Calculated properties

Calculations on Gd2NBr3 (P-1, No. 2) with HSE06 yield a theoretical least direct gap of 4.26 eV.

Calculations on monoclinic AgSCN with HSE06 yield a theoretical least direct gap of 3.74 eV and a theoretical band gap with spin-orbit coupling of 3.45 eV. In the lab, AgSCN (C2/c) shows a band gap of 3.4 eV (powder, nanostructure, diffuse reflectance).

With HSE06, we obtain for VBa2F8 (C2/m, No. 12) a theoretical least direct gap of 3.27 eV.

With r2SCAN+rVV10, we obtain for PdCuF4 (P2_1/c, No. 14) a theoretical least direct gap of 0.68 eV.

Calculations on wolframite-type WNiO4 with HSEsol yield a theoretical least direct gap of 4.01 eV. As measured, WNiO4 (P2/c) has a smallest direct gap of 3.0 eV (nanostructure, UV-Vis-NIR absorbance).

With HSE06, we obtain for xenotime YPO4 (I4_1/amd, No. 141) a theoretical least direct gap of 8.04 eV. When YPO4 (I41/amd) is measured, the optical gap is 8.55 eV (powder, 7 K, exciton peak in VUV luminescence excitation spectrum).

With r²SCAN, we obtain for Y2Ca3Sb4 (C222_1, No. 20) a theoretical least direct gap of 0.74 eV.

With HSE06, we obtain for Mg2PbO4 (Imma, No. 74) a theoretical least direct gap of 2.54 eV.